According to r2SCAN and r2SCAN+rVV10, tetragonal AsCaRb (P4/nmm) has a static k value of 11.
According to PBEsol, Ag3AuS2 (R32) has a static k value of 14.
At the r2SCAN and HSE06 level, monoclinic BaO6 (C2/c) shows a static k value of 9.
At the PBEsol level, rhombohedral InLuS2 (R3m) shows a static k value of 40.
According to r2SCAN, orthorhombic CuInSSe2Zr (Cmcm) has a static k value of 60.
At the PBEsol level, Sr2ZrTiO6 (C2/m) (+1.6% biaxial strain in the (001) plane, other dimensions held) shows a static k value of 169.
According to r2SCAN, tetragonal silver gallium sulfide (-1.5% biaxial strain in the (001) plane) has a static k value of 9. In experiments on unstrained AgGaS2 (I-42d), the static permittivity is 8.41 (average over crystal directions).
According to r2SCAN, trigonal CaO6SnW (P312) has a static k value of 17.
At the r2SCAN level, orthorhombic AgBiCa2S4 (Fmm2) shows a static k value of 46.